Computed values

crystal; symmetry; case; functional; remark; result; measured
selenospinel CuRh2Se4; -; -; DFT-r2SCAN; -; "superconducting energy gap 0.87 meV; relative variation of the superconducting energy gap Δ 3.6 %; λ_L 140 nm; coherence length 24 nm; phonon-enhanced Sommerfeld coefficient 26 mJ/(K² mol of formula units); N(E_F) for both spins 0.86 per eV per atom"; Sommerfeld coefficient 21.07 mJ/(mol K²) (at up to 6 K, from the heat capacity, on a polycrystal)
orthorhombic Sr6In2Ga; #69; -; DFT-r2SCAN; -; "energy above the convex hull 62 meV atom⁻¹; crystal binding energy relative to isolated atoms 2.40 eV per atom; electronic density of states at the Fermi level N(E_F) 0.74 per eV per atom; Sommerfeld constant without mass enhancement 15.75 mJ/(mol K²); crystal density 3.83 g/cm^3"; -
monoclinic NiIn2Sb3; #3; -; PET-MAD, harmonic, at constant volume, on a structure that the potential relaxed and DFT didn't; -; harmonic heat capacity at 298 K by a learned potential 144.6 J/(mol K); -
monoclinic BaPt2P3; #14; -; DFT-r2SCAN; -; "heat capacity C_v at 50 K 46.2 J/(mol K); heat capacity C_v at 100 K 79.8 J/(mol K); heat capacity C_v at 200 K 117.0 J/(mol K); heat capacity C_v at 298 K 132.6 J/(mol K); heat capacity C_v at 600 K 144.6 J/(mol K); heat capacity C_v at 1000 K 147.6 J/(mol K)"; -
tetragonal La4AuAl3; #123; -; DFT-r2SCAN; -; "energy above the convex hull 92 meV atom⁻¹; crystal binding energy relative to isolated atoms 4.22 eV per atom; electronic density of states at the Fermi level N(E_F) 0.73 per eV per atom; Sommerfeld constant without mass enhancement 13.76 mJ/(mol K²); crystal density 6.30 g/cm^3; formation energy with SOC -0.484 eV per atom"; -
tetragonal HfTa4Ir5; #123; -; DFT-r2SCAN; -; "energy above the convex hull 51 meV atom⁻¹; crystal binding energy relative to isolated atoms 8.06 eV per atom; electronic density of states at the Fermi level N(E_F) 0.71 per eV per atom; Sommerfeld constant without mass enhancement 16.7 mJ/(mol K²); crystal density 19.24 g/cm^3; formation energy with SOC -0.687 eV per atom"; -
glassy Al0.52Si0.3Y0.18O1.35N0.2; -; -; r2SCAN+rVV10; a learned potential made the glass; "S_vib at T = 300 K 1.76 k_B per atom; zero-point energy 91.0 meV atom⁻¹"; -
NiBi; Cmcm; (100) surface, 3.7 Å film; PBEsol+DMFT; -; Sommerfeld constant 6.986 mJ/(mol K²); -
tetragonal TiNbRu6; #123; -; DFT-PBEsol; -; "frequency of the lowest Γ-point optical mode (negative values denote imaginary frequencies) 118.8 cm^-1; directionally averaged linear coefficient of thermal expansion (CTE) at 300 K 8.576 ppm/°C; macroscopic Grüneisen parameter at 300 K 2.534; C_p at 300 K 200.16 J/(mol K); S at 298.15 K 274.00 J/(mol K)"; -
trigonal BaSbAsO6; #149; -; DFT-r2SCAN; -; "heat capacity C_v at 50 K 30.6 J/(mol K); heat capacity C_v at 100 K 66.6 J/(mol K); heat capacity C_v at 200 K 126.0 J/(mol K); heat capacity C_v at 298 K 163.8 J/(mol K); heat capacity C_v at 600 K 205.2 J/(mol K); heat capacity C_v at 1000 K 216.9 J/(mol K)"; -
monoclinic Sc6Sn2BiTe3; #12; -; r2SCAN+rVV10; -; "energy above the convex hull 27 meV atom⁻¹; crystal binding energy relative to isolated atoms 4.59 eV per atom; electronic density of states at the Fermi level N(E_F) 0.25 per eV per atom; Sommerfeld constant without mass enhancement 7.2 mJ/(mol K²); crystal density 5.93 g/cm^3; formation energy with SOC -1.060 eV per atom"; -
tetragonal TiFe5Al4; #123; -; DFT-r2SCAN; -; "energy above the convex hull 91 meV atom⁻¹; crystal binding energy relative to isolated atoms 4.44 eV per atom; electronic density of states at the Fermi level N(E_F) 0.50 per eV per atom; Sommerfeld constant without mass enhancement 11.8 mJ/(mol K²); crystal density 5.83 g/cm^3"; -
tetragonal Zn5Al2S8; #119; -; DFT-r2SCAN; -; "heat capacity C_v at 50 K 78 J/(mol K); heat capacity C_v at 100 K 176 J/(mol K); heat capacity C_v at 200 K 288 J/(mol K); heat capacity C_v at 298 K 328 J/(mol K); heat capacity C_v at 600 K 362 J/(mol K); heat capacity C_v at 1000 K 369 J/(mol K)"; -
rhombohedral TiF; #166; -; PBEsol+DMFT; -; Sommerfeld constant 1.634 mJ/(mol K²); -
tetragonal Y2CoNi4Ge3; #115; -; PBEsol+DMFT; -; Sommerfeld constant 59.98 mJ/(mol K²); -
tetragonal Sc4Mg3Ni; #123; -; DFT-r2SCAN; -; "energy above the convex hull 23 meV atom⁻¹; crystal binding energy relative to isolated atoms 3.37 eV per atom; electronic density of states at the Fermi level N(E_F) 0.78 per eV per atom; Sommerfeld constant without mass enhancement 14.80 mJ/(mol K²); crystal density 3.01 g/cm^3"; -
amorphous Fe63B14Co13Hf10; -; -; DFT-r2SCAN; a learned potential made the glass; "S_vib at T = 300 K 3.36 k_B per atom; zero-point energy 42.7 meV atom⁻¹"; -
cubic Ta3Ru; #223; -; DFT-PBEsol; -; "frequency of the lowest Γ-point optical mode (negative values denote imaginary frequencies) 99.41 cm^-1; directionally averaged linear coefficient of thermal expansion (CTE) at 300 K 5.543 ppm/°C; macroscopic Grüneisen parameter at 300 K 1.708; C_p at 300 K 97.92 J/(mol K); S at 298.15 K 142.76 J/(mol K)"; -
tetragonal Ni14AlAs; #123; -; DFT-r2SCAN; -; "energy above the convex hull 50 meV atom⁻¹; crystal binding energy relative to isolated atoms 4.59 eV per atom; electronic density of states at the Fermi level N(E_F) 1.19 per eV per atom; Sommerfeld constant without mass enhancement 44.8 mJ/(mol K²); crystal density 8.86 g/cm^3"; -
rhombohedral Ni3Rh3Se8; #166; -; DFT-r2SCAN; -; "energy above the convex hull 0.0 meV atom⁻¹; crystal binding energy relative to isolated atoms 4.06 eV per atom; electronic density of states at the Fermi level N(E_F) 0.54 per eV per atom; Sommerfeld constant without mass enhancement 17.8 mJ/(mol K²); crystal density 7.18 g/cm^3"; -
Ca6Ag2P; P21/c; -; DFT-r2SCAN; -; "energy above the convex hull 69 meV atom⁻¹; crystal binding energy relative to isolated atoms 2.86 eV per atom; electronic density of states at the Fermi level N(E_F) 0.47 per eV per atom; Sommerfeld constant without mass enhancement 9.99 mJ/(mol K²); crystal density 2.78 g/cm^3"; -
orthorhombic NbVNiRh; #47; -; DFT-r2SCAN; -; "energy above the convex hull 71 meV atom⁻¹; crystal binding energy relative to isolated atoms 5.59 eV per atom; electronic density of states at the Fermi level N(E_F) 0.74 per eV per atom; Sommerfeld constant without mass enhancement 6.96 mJ/(mol K²); crystal density 9.20 g/cm^3"; -
orthorhombic ZrCoSi; #62; -; PBEsol+DMFT; -; Sommerfeld constant 5.652 mJ/(mol K²); -
HfTa3C4; Pm-3m; -; r2SCAN, quasi-harmonic to first order, at constant pressure, with the electrons' part, if any; -; r2SCAN isobaric heat capacity at 300 K 152.8 J/(mol K); -
glassy Si0.8N0.2 (ρ = 2.373 g/cm³); -; -; r2SCAN+rVV10; a learned potential made the glass; "S_vib at T = 300 K 2.09 k_B per atom; zero-point energy 73.3 meV atom⁻¹"; -
monoclinic Mo2NiP; #12; -; DFT-r2SCAN; -; "energy above the convex hull 19 meV atom⁻¹; crystal binding energy relative to isolated atoms 5.24 eV per atom; electronic density of states at the Fermi level N(E_F) 0.61 per eV per atom; Sommerfeld constant without mass enhancement 5.76 mJ/(mol K²); crystal density 8.97 g/cm^3"; -
rhombohedral RbPbCo2Br8; #148; -; r2SCAN+U+rVV10; -; "energy above the convex hull 97 meV atom⁻¹; electronic density of states at the Fermi level N(E_F) 0.61 per eV per atom; Sommerfeld constant without mass enhancement 17.3 mJ/(mol K²); crystal density 4.60 g/cm^3; formation energy with SOC -0.838 eV per atom"; -
NbPd; P4/mmm; -; DFT-r2SCAN; -; "frequency of the lowest Γ-point optical mode (negative values denote imaginary frequencies) 141.9 cm^-1; directionally averaged linear coefficient of thermal expansion (CTE) at 300 K 8.890 ppm/°C; linear thermal expansion coefficient perpendicular to the c axis at 300 K 8.357 ppm/°C; linear thermal expansion coefficient parallel to the c axis at 300 K 9.957 ppm/°C; macroscopic Grüneisen parameter at 300 K 2.200; C_p at 300 K 49.40 J/(mol K)"; -
Li2PaWO6; P-1; -; DFT-r2SCAN; -; "vibrational entropy at 50 K 14 J/(mol K); vibrational entropy at 100 K 50 J/(mol K); vibrational entropy at 200 K 132 J/(mol K); vibrational entropy at 298 K 203 J/(mol K); vibrational entropy at 600 K 356 J/(mol K); vibrational entropy at 1000 K 479 J/(mol K)"; -
SrCaW2O8; I-4m2; -; DFT-r2SCAN; -; "heat capacity C_v at 50 K 62 J/(mol K); heat capacity C_v at 100 K 128 J/(mol K); heat capacity C_v at 200 K 196 J/(mol K); heat capacity C_v at 298 K 229 J/(mol K); heat capacity C_v at 600 K 274 J/(mol K); heat capacity C_v at 1000 K 289 J/(mol K)"; -
cubic Mg3Mo2Al18; #227; -; DFT-r2SCAN; -; "energy above the convex hull 0.0 meV atom⁻¹; crystal binding energy relative to isolated atoms 3.68 eV per atom; electronic density of states at the Fermi level N(E_F) 0.28 per eV per atom; Sommerfeld constant without mass enhancement 15.4 mJ/(mol K²); crystal density 3.23 g/cm^3"; -
orthorhombic CoPd2S2; #72; -; DFT-r2SCAN; -; "energy above the convex hull 111 meV atom⁻¹; crystal binding energy relative to isolated atoms 4.06 eV per atom; electronic density of states at the Fermi level N(E_F) 0.48 per eV per atom; Sommerfeld constant without mass enhancement 5.65 mJ/(mol K²); crystal density 7.80 g/cm^3"; -